[r2SCAN+rVV10] WSeBr₄ (P1̄, No. 2): formation energy = -0.5 eV atom⁻¹
[vdW-DF-C09] Al₂NP (R3m, No. 160): V/N = 15 Å³/atom
[r2SCAN+D4] rhombohedral UCdO₄: magnetization M = 0.0 μ_B/atom
[rev-vdW-DF2] Pd₂LaSb₂ (P4/nmm, No. 129), (100)-oriented surface, 9.3 Å thick layer: vacuum work function = 4.3 eV
[r2SCAN+U+rVV10] FeKO₂ (P2₁2₁2₁, No. 19): V/N = 15 Å³/atom; vs experimental value: FeKO2 (Pbca): volume = 15.55 Å³/atom (diffraction)
[G0W0@r2SCAN] K2ZrWN4 (I-4): theoretical minimum direct gap minus fundamental gap from G0W0, excluding exciton binding = 0.04 eV
[PBE] ZrAlF₆ (Fm3̄m, No. 225): V/N = 16 Å³/atom
[PBE] ordered Cd₀.₅Hg₀.₅S₀.₅Te₀.₅ (R3m, No. 160): lowest zone-centre optic mode frequency (negative when imaginary) = 22.61 cm^-1